According to HSE, triclinic Y2MoO3(SeO3)3 (P-1) has a calculated minimum direct energy gap of 4.25 eV and a calculated band gap in the presence of spin-orbit coupling of 4.17 eV.
At the HSE level, monoclinic AgFeSi2O6 (C2/c) shows a calculated minimum direct energy gap of 3.33 eV.
According to r²SCAN+rVV10, monoclinic K2LaUS4 (P2/m) has a calculated minimum direct energy gap of 0.08 eV and a calculated band gap in the presence of spin-orbit coupling of 0.00 eV.
At the r²SCAN+rVV10 level, monoclinic NaLi2Tl3Br6 (C2/m) shows a calculated minimum direct energy gap of 2.91 eV and a calculated band gap in the presence of spin-orbit coupling of 2.38 eV.
According to HSE, triclinic Li2CaCeCl8 (P-1) has a calculated minimum direct energy gap of 2.77 eV and a calculated band gap in the presence of spin-orbit coupling of 2.66 eV.
According to HSE, monoclinic NaFeS2 (C2/c) has a calculated minimum direct energy gap of 2.77 eV.
At the HSE level, rhombohedral Rb2U3PuO12 (R-3m) shows a calculated minimum direct energy gap of 3.30 eV.
At the HSE level, monoclinic K2SnI2Cl2 (C2/m) shows a calculated minimum direct energy gap of 3.08 eV, a calculated band gap in the presence of spin-orbit coupling of 2.82 eV and a calculated minimum direct band gap with spin-orbit coupling of 2.96 eV.
At the r²SCAN level, trigonal BaGeTeO6 (P312) shows a calculated minimum direct energy gap of 4.09 eV and a calculated band gap in the presence of spin-orbit coupling of 3.93 eV.
At the GGA-PBEsol level, K2Mn(SO4)2·2H2O (P-1) shows a calculated minimum direct energy gap of 2.44 eV.
At the r²SCAN+U level, trigonal InCrVF6 (P312) shows a calculated minimum direct energy gap of 1.34 eV.
According to HSE, orthorhombic Ca5Al2Sb6 (Pbam) has a calculated minimum direct energy gap of 0.64 eV and a calculated band gap in the presence of spin-orbit coupling of 0.56 eV. When Ca5Al2Sb6 (Pbam) is measured, the optical gap is 0.65 eV (Ca5Ga2As6 type, optical absorption).
According to HISS, tetragonal Ru2Ge3 (P-4c2) (structure from r2SCAN relaxation) has a calculated minimum direct energy gap of 0.92 eV. Experimentally, it has a band gap of 0.34 eV (high-temperature, thermal gap).
According to HSE, monoclinic Cs3Pr2ErTe6 (C2/m) (remark: 4f levels left out) has a calculated minimum direct energy gap of 2.44 eV, a calculated band gap in the presence of spin-orbit coupling of 1.60 eV and a calculated minimum direct band gap with spin-orbit coupling of 2.32 eV.
According to HSE, monoclinic zirconium molybdate (C2/c) has a calculated minimum direct energy gap of 4.45 eV and a calculated band gap in the presence of spin-orbit coupling of 4.35 eV.
According to HSE, triclinic HoWO4Br (P-1) (remark: 4f levels left out) has a calculated minimum direct energy gap of 3.95 eV, a calculated band gap in the presence of spin-orbit coupling of 3.63 eV and a calculated minimum direct band gap with spin-orbit coupling of 3.87 eV.
According to HSE, trigonal MgSnTeO6 (P-31c) has a calculated minimum direct energy gap of 4.20 eV, a calculated band gap in the presence of spin-orbit coupling of 4.11 eV and a calculated minimum direct band gap with spin-orbit coupling of 4.20 eV.
At the HSE level, monoclinic ordered GeI0.5Br1.5 (C2/m) shows a calculated minimum direct energy gap of 2.78 eV, a calculated band gap in the presence of spin-orbit coupling of 2.63 eV and a calculated minimum direct band gap with spin-orbit coupling of 2.66 eV.
At the HSE level, rhombohedral Sr3Nb2O8 (R-3m) shows a calculated minimum direct energy gap of 5.86 eV and a calculated band gap in the presence of spin-orbit coupling of 5.83 eV.
At the B3LYP level, pyrochlore yttrium dititanate (Fd-3m) (structure from r2SCAN relaxation) shows a calculated minimum direct energy gap of 4.75 eV.
According to r²SCAN+rVV10, rock-salt germanium telluride has a calculated minimum direct energy gap of 0.12 eV.
According to HSE, orthorhombic SrTeSe3 (Pnma) has a calculated minimum direct energy gap of 0.55 eV, a calculated band gap in the presence of spin-orbit coupling of 0.27 eV and a calculated minimum direct band gap with spin-orbit coupling of 0.44 eV.
According to HSE, orthorhombic RbK3P2O7 (C2221) has a calculated minimum direct energy gap of 5.94 eV and a calculated band gap in the presence of spin-orbit coupling of 5.94 eV.
According to HSE, hexagonal BaInI3 (P63/m) has a calculated minimum direct energy gap of 1.43 eV.
At the HSE level, orthorhombic K2TiSnO4 (Pmmn) shows a calculated minimum direct energy gap of 3.92 eV, a calculated band gap in the presence of spin-orbit coupling of 3.64 eV and a calculated minimum direct band gap with spin-orbit coupling of 3.92 eV.
At the HSE level, monoclinic C10H9ClN2O4 (Pc) shows a calculated minimum direct energy gap of 3.73 eV and a calculated band gap in the presence of spin-orbit coupling of 3.72 eV.
According to HSE, chalcopyrite silver aluminum sulfide has a calculated minimum direct energy gap of 3.16 eV and a calculated band gap in the presence of spin-orbit coupling of 3.15 eV. Measurements on AgAlS2 (I-42d) find a band gap of 3.19 eV (the energy of the direct band-edge exciton, at 300 K, by thermoreflectance spectroscopy, on a single crystal) and a band gap of 3.13 eV (single crystal, room-temperature gap).
At the HSE level, triclinic C13H6CrO5 (P-1) shows a calculated minimum direct energy gap of 2.01 eV and a calculated band gap in the presence of spin-orbit coupling of 1.97 eV.
At the HSE level, monoclinic YScSi2O7 (C2) shows a calculated minimum direct energy gap of 6.77 eV and a calculated band gap in the presence of spin-orbit coupling of 6.68 eV.
At the r²SCAN+U level, monoclinic Ba2Fe3F10 (P21/c) shows a calculated minimum direct energy gap of 3.05 eV.
According to r²SCANh, orthorhombic bismuth tungstate (Pca21) (structure from r2SCAN relaxation) has a calculated minimum direct energy gap of 3.26 eV.
According to HSE, monoclinic sodium hexatitanate (Na2Ti6O13) (C2/m) has a calculated minimum direct energy gap of 4.65 eV and a calculated band gap in the presence of spin-orbit coupling of 4.65 eV. In experiments on it, the band gap is 3.5 eV (powder).